compound & space group & system & theory & volume [Å³ per atom] & lab value \\
\hline
Pb4CaTe5 & I4/mmm & - & r2SCAN+rVV10 & 33.9 & - \\
CuPd3As8 & R-3 & - & r2SCAN+rVV10 & 17.9 & - \\
Ga2CuAsS2 & I-4m2 & uniaxial [100] strain of -2% & r2SCAN & 19.8 & - \\
thenardite-type Ag2SO4 & - & - & r2SCAN & 13.7 & volume 13.40 Å³/atom (diffraction) \\
Hf3CeO8 & P1 & - & r2SCAN & 11.8 & - \\
GaZnTiMg & Pmmm & - & vdW-DF-cx & 16.0 & - \\
TmMoO4F & P21/c & - & r2SCAN & 13.4 & - \\
Ir3O7 & C2/c & - & r2SCAN+rVV10 & 10.5 & - \\